Calculated properties

monoclinic Nb₈Ni₃Ru (C2/m) by PBEsol (remark: without LO-TO splitting) -> highest zone-center phonon 261 cm⁻¹
rhombohedral Ca₂CuZn (R3m) by rVV10 (remark: without LO-TO splitting) -> highest zone-center phonon 196 cm⁻¹
La3HgO (Pm-3m) by MACE-MPA-0 (machine-learned potential) (remark: without LO-TO splitting) -> highest zone-center phonon 225 cm⁻¹
tetragonal Ba₄Zr₃TiO₁₂ (P4/mmm) by r²SCAN (remark: has imaginary modes; without LO-TO splitting) -> highest zone-center phonon 720 cm⁻¹
orthorhombic SnPbGe₂ (Pmc2₁) by HSE06 (remark: without LO-TO splitting) -> highest zone-center phonon 232 cm⁻¹
monoclinic SnBrI₃ (P2₁), external pressure of 1 GPa by HSE06+D3(BJ) (remark: without LO-TO splitting) -> highest zone-center phonon 266 cm⁻¹
triclinic MgIn₂SeS₃ (P1), +3.6% [100] uniaxial strain, lateral dimensions fixed by PBEsol (remark: without LO-TO splitting) -> highest zone-center phonon 328 cm⁻¹
trigonal InGa₂N₂As (P3m1) by r²SCAN (remark: without LO-TO splitting) -> highest zone-center phonon 639 cm⁻¹
tetragonal RbMgBi (P4/nmm), -0.75% (110) biaxial strain by r²SCAN (remark: without LO-TO splitting) -> highest zone-center phonon 246 cm⁻¹
Tl2AgSb (Amm2) by PET-MAD-S 1.6 (machine-learned potential) (remark: without LO-TO splitting) -> highest zone-center phonon 168 cm⁻¹
tetragonal In₆PAs₅ (P-4m2) by PBEsol (remark: without LO-TO splitting) -> highest zone-center phonon 300 cm⁻¹
trigonal yttrium(III) fluoride (P-3c1) by r²SCAN (remark: without LO-TO splitting) -> highest zone-center phonon 486 cm⁻¹; vs expt.: YF3 (Pnma): highest zone-centre phonon 514 cm⁻¹ (295 K, polarized Raman)
trigonal NaLi₂YSb₂ (P-3m1) by PBEsol (remark: without LO-TO splitting) -> highest zone-center phonon 375 cm⁻¹
triclinic US₂O₉ (P-1) by r²SCAN (remark: without LO-TO splitting) -> highest zone-center phonon 1375 cm⁻¹
cubic Pd₃Zn (Pm-3m), -1.5% (001) biaxial strain by r²SCAN (remark: without LO-TO splitting) -> highest zone-center phonon 227 cm⁻¹
orthorhombic CaAg₂ (Imma), (010) biaxial strain, ε∥ = +3%, ε⊥ = 0 by r²SCAN (remark: without LO-TO splitting) -> highest zone-center phonon 180 cm⁻¹
cubic LaInF₆ (Fm-3m) by PBEsol (remark: without LO-TO splitting) -> highest zone-center phonon 584 cm⁻¹
monoclinic InGa₂As₃ (Cc) by r2SCAN+rVV10 (remark: without LO-TO splitting) -> highest zone-center phonon 265 cm⁻¹
cubic MgAuIn (F-43m) by optPBE-vdW (remark: without LO-TO splitting) -> highest zone-center phonon 191 cm⁻¹
orthorhombic Ti₄Pt₄Ge₃Si (Amm2) by PBEsol (remark: without LO-TO splitting) -> highest zone-center phonon 330 cm⁻¹
monoclinic AgNCO (P2₁/m) by PET-MAD-S 1.6+D3(BJ) (machine-learned potential) (remark: without LO-TO splitting) -> highest zone-center phonon 2213 cm⁻¹; vs expt.: highest zone-centre phonon 2152 cm⁻¹ (powder, FT-IR absorption)
orthorhombic PdFeCo₆ (Cmmm) by r²SCAN (remark: without LO-TO splitting) -> highest zone-center phonon 282 cm⁻¹
monoclinic CdZn₂SeTe₂ (P2), +2.4% [010] uniaxial strain by PBEsol (remark: without LO-TO splitting) -> highest zone-center phonon 196 cm⁻¹
orthorhombic HfNiSi (Pnma) by PET-OMAD-S (machine-learned potential) (remark: without LO-TO splitting) -> highest zone-center phonon 398 cm⁻¹
trigonal Al₃PSb₂ (P3m1), +1.6% [0001] uniaxial strain by PBEsol (remark: without LO-TO splitting) -> highest zone-center phonon 419 cm⁻¹
CdI2-type stannic selenide, under +1.12% shear between [11-20] and [0001] by LDA (remark: without LO-TO splitting) -> highest zone-center phonon 242 cm⁻¹
magnesium aluminium oxide spinel (Fd-3m), -2.4% (111) biaxial strain by r²SCAN (remark: without LO-TO splitting) -> highest zone-center phonon 809 cm⁻¹; vs expt.: unstrained MgAl2O4 (cubic spinel, Fd-3m): highest zone-centre phonon 782 cm⁻¹ (single crystal, Raman spectroscopy)
cubic InGa₃Sb₄ (P-43m) by SG4 (remark: without LO-TO splitting) -> highest zone-center phonon 209 cm⁻¹
monoclinic Na₃TlBr₆ (P2₁/c) by r2SCAN+rVV10 (remark: without LO-TO splitting) -> highest zone-center phonon 189 cm⁻¹
rhombohedral CdZn₄S₅ (R3m) by PBEsol (remark: without LO-TO splitting) -> highest zone-center phonon 343 cm⁻¹
tetragonal CaCuAs (I4₁md) by MACE-MPA-0 (machine-learned potential) (remark: without LO-TO splitting) -> highest zone-center phonon 218 cm⁻¹
cubic Zr₂RuRh (Fm-3m) by LDA (remark: without LO-TO splitting) -> highest zone-center phonon 209 cm⁻¹